Calculated properties

formula	space group	measured	method	result
Cr3Se5	P2/m, no. 10	-	DFT (r2SCAN)	shear modulus μ 36 GPa; Young modulus 89 GPa
Ge2InMgY	P3m1, no. 156	-	DFT (r2SCAN)	shear modulus μ 46.5 GPa; Young modulus 113 GPa; ν 0.22; D_calc 5.31 g/cm^3; bulk modulus 65.9 GPa; universal anisotropy index (5G_V/G_R + K_V/K_R − 6) 0.05
Ba2PtZn3	Fmmm	-	DFT (r2SCAN)	shear modulus μ 12.0 GPa; Young modulus 32.7 GPa; ν 0.36; D_calc 6.82 g/cm^3; bulk modulus 39.7 GPa; universal anisotropy index (5G_V/G_R + K_V/K_R − 6) 0.24
C8H11FeO5	P21/m, no. 11	-	r2SCAN+rVV10	shear modulus μ 11.9 GPa; Young modulus 31.0 GPa; ν 0.30; D_calc 1.87 g/cm^3; bulk modulus 24.2 GPa; universal anisotropy index (5G_V/G_R + K_V/K_R − 6) 3.0
Al8BC5	R-3m, no. 166	-	DFT (r2SCAN)	shear modulus μ 87.9 GPa; Young modulus 223 GPa; ν 0.27; D_calc 2.88 g/cm^3; bulk modulus 159 GPa; universal anisotropy index (5G_V/G_R + K_V/K_R − 6) 0.45
Ag3HgO4V	P1, no. 1	-	DFT (r2SCAN)	shear modulus μ 19 GPa; Young modulus 54 GPa
NO7Sc8	Fm-3m, no. 225	-	DFT (r2SCAN)	shear modulus μ 125 GPa; Young modulus 309 GPa
C6H4N2O7U	C2, no. 5	-	r2SCAN+rVV10	shear modulus μ 9.7 GPa; Young modulus 25.0 GPa; ν 0.28; D_calc 3.00 g/cm^3; bulk modulus 16.7 GPa; universal anisotropy index (5G_V/G_R + K_V/K_R − 6) 3.2
Bi2FeO5	Pmc21	-	r2SCAN+U	shear modulus μ 43 GPa; Young modulus 105 GPa
O3PbV	P4mm, no. 99	-	r2SCAN+rVV10	shear modulus μ 47 GPa; Young modulus 116 GPa
Eu3InO	Pm-3m, no. 221	-	DFT (r2SCAN)	shear modulus μ 30.2 GPa; Young modulus 76 GPa
Pb2Pt	I4/mcm, no. 140	-	DFT (r2SCAN)	shear modulus μ 15.8 GPa; Young modulus 44.6 GPa; ν 0.41; D_calc 14.2 g/cm^3; bulk modulus 82.8 GPa; universal anisotropy index (5G_V/G_R + K_V/K_R − 6) 1.4
SiTi5	R32, no. 155	-	DFT (r2SCAN)	shear modulus μ 53 GPa; Young modulus 140 GPa
Sr5Zn3	I4/mcm, no. 140	-	DFT (r2SCAN)	shear modulus μ 11.4 GPa; Young modulus 29.0 GPa; ν 0.28; D_calc 3.66 g/cm^3; bulk modulus 21.8 GPa; universal anisotropy index (5G_V/G_R + K_V/K_R − 6) 0.19
InRb2Se4Tl	I-42m, no. 121	-	DFT (r2SCAN)	shear modulus μ 13 GPa; Young modulus 32 GPa
lithium iron phosphate (LiFePO4)	Pnma, no. 62	density 3.58 g/cm³ (triphylite), bulk modulus 91.5 GPa (olivine, powder, equation of state)	r2SCAN+U	shear modulus μ 50.9 GPa; Young modulus 131 GPa; ν 0.28; D_calc 3.60 g/cm^3; bulk modulus 99.0 GPa; universal anisotropy index (5G_V/G_R + K_V/K_R − 6) 0.21
Hf3P3Pd4	Pnma, no. 62	-	DFT (r2SCAN)	shear modulus μ 73.5 GPa; Young modulus 195 GPa; ν 0.32; D_calc 11.3 g/cm^3; bulk modulus 184 GPa; universal anisotropy index (5G_V/G_R + K_V/K_R − 6) 0.30
Ag2GaSc4Zn	R-3m, no. 166	-	DFT (r2SCAN)	shear modulus μ 35.6 GPa; Young modulus 94.0 GPa; ν 0.32; D_calc 5.69 g/cm^3; bulk modulus 86.8 GPa; universal anisotropy index (5G_V/G_R + K_V/K_R − 6) 2.0
Br3Hg2Te	P21/c, no. 14	-	r2SCAN+rVV10	shear modulus μ 8.3 GPa; Young modulus 22.1 GPa; ν 0.33; D_calc 6.92 g/cm^3; bulk modulus 20.1 GPa; universal anisotropy index (5G_V/G_R + K_V/K_R − 6) 0.72
Nb12Sb7Te21	R3m, no. 160	-	DFT (r2SCAN)	shear modulus μ 67 GPa; Young modulus 164 GPa
DyNiGa5	P4/mmm	-	DFT (r2SCAN)	shear modulus μ 49 GPa; Young modulus 124 GPa
CrB-type YGe	Cmcm	-	DFT (r2SCAN)	shear modulus μ 59.7 GPa; Young modulus 145 GPa; ν 0.22; D_calc 5.90 g/cm^3; bulk modulus 84.8 GPa; universal anisotropy index (5G_V/G_R + K_V/K_R − 6) 0.72
Dy2OS2	Pnma, no. 62	-	DFT (r2SCAN)	shear modulus μ 40.2 GPa; Young modulus 104 GPa; ν 0.30; D_calc 6.78 g/cm^3; bulk modulus 85.3 GPa; universal anisotropy index (5G_V/G_R + K_V/K_R − 6) 0.47
Bi2Sn2Te5	P-3m1, no. 164	-	r2SCAN+rVV10	shear modulus μ 22 GPa; Young modulus 55 GPa
Hf3Zn11	Cmmm, no. 65	-	DFT (r2SCAN)	shear modulus μ 51 GPa; Young modulus 132 GPa
La2ScY9	P4/mmm, no. 123	-	DFT (r2SCAN)	shear modulus μ 24.4 GPa; Young modulus 60.1 GPa; ν 0.23; D_calc 4.62 g/cm^3; bulk modulus 37.4 GPa; universal anisotropy index (5G_V/G_R + K_V/K_R − 6) 1.3
C10H16O4	P-1, no. 2	-	r2SCAN+rVV10	shear modulus μ 7.8 GPa; Young modulus 20.1 GPa; ν 0.29; D_calc 1.50 g/cm^3; bulk modulus 14.6 GPa; universal anisotropy index (5G_V/G_R + K_V/K_R − 6) 0.82
Ca2Au2Bi	Cmmm	-	r2SCAN+rVV10	shear modulus μ 23.5 GPa; Young modulus 61.9 GPa; ν 0.32; D_calc 9.14 g/cm^3; bulk modulus 55.6 GPa; universal anisotropy index (5G_V/G_R + K_V/K_R − 6) 0.61
C15 LaPt2	Fd-3m, no. 227	-	DFT (r2SCAN)	shear modulus μ 63.8 GPa; Young modulus 168 GPa; ν 0.32; D_calc 14.7 g/cm^3; bulk modulus 156 GPa; universal anisotropy index (5G_V/G_R + K_V/K_R − 6) 0.20
CaGePd2Si	P4/nmm, no. 129	-	DFT (r2SCAN)	shear modulus μ 32.8 GPa; Young modulus 89.5 GPa; ν 0.36; D_calc 6.49 g/cm^3; bulk modulus 108 GPa; universal anisotropy index (5G_V/G_R + K_V/K_R − 6) 0.44
sodium orthoborate (Na3BO3)	P21/c, no. 14	-	DFT (r2SCAN)	shear modulus μ 27.1 GPa; Young modulus 70.1 GPa; ν 0.30; D_calc 2.54 g/cm^3; bulk modulus 56.7 GPa; universal anisotropy index (5G_V/G_R + K_V/K_R − 6) 0.64
AuGa5Ti6	Immm, no. 71	-	DFT (r2SCAN)	shear modulus μ 72.5 GPa; Young modulus 182 GPa; ν 0.26; D_calc 7.33 g/cm^3; bulk modulus 126 GPa; universal anisotropy index (5G_V/G_R + K_V/K_R − 6) 0.66